Calculated properties

1. Ga2AlAs3 (space group P3m1), at 1 GPa: DFT (PBEsol) computed smallest valence-to-conduction band gap at the same k-point 0.812 eV
2. orthorhombic AgC2N3 (space group Cmcm, orthorhombic): rev-vdW-DF2 computed smallest valence-to-conduction band gap at the same k-point 2.915 eV
3. trigonal Zr2SnS2Se4 (space group P3m1, trigonal): r2SCAN+D3(BJ)-ATM computed smallest valence-to-conduction band gap at the same k-point 1.347 eV
4. tetragonal PbTiO3 (space group P4mm, tetragonal), -1% uniaxial strain along [100]: HSE06 hybrid DFT computed smallest valence-to-conduction band gap at the same k-point 3.901 eV
5. triclinic C9H5F3MoO3 (space group P1, triclinic), at 4 GPa: DD-r2SCANH computed smallest valence-to-conduction band gap at the same k-point 5.648 eV
6. tetragonal GaAl4N2P3 (space group I-4m2, tetragonal): LAK computed smallest valence-to-conduction band gap at the same k-point 0.552 eV
7. rhombohedral Mg3Zn4O7 (space group R3m, rhombohedral), +3% biaxial strain in the (0001) plane, other dimensions held: HISS computed smallest valence-to-conduction band gap at the same k-point 3.741 eV
8. orthorhombic Ca3SiO (space group Imma, orthorhombic), -3.6% uniaxial strain along [010], other dimensions held: ωB97X computed smallest valence-to-conduction band gap at the same k-point 3.762 eV; vs experimental value: unstrained Ca3SiO (Imma): band gap 0.87 eV (powder, diffuse reflectance)
9. MgSn3PbSe5 (space group Cm): HSE06 hybrid DFT computed smallest valence-to-conduction band gap at the same k-point 0.785 eV
10. monoclinic C5FeO5 (space group C2/c, monoclinic), at 2 GPa: TASK computed smallest valence-to-conduction band gap at the same k-point 4.381 eV
11. triclinic C4H5F3O3 (space group P-1, triclinic), at 6 GPa: DFT-LDA computed smallest valence-to-conduction band gap at the same k-point 4.746 eV
12. (001) scheelite-type KTcO4 surface, 6.3 Å film: r2SCAN meta-GGA computed smallest valence-to-conduction band gap at the same k-point 3.854 eV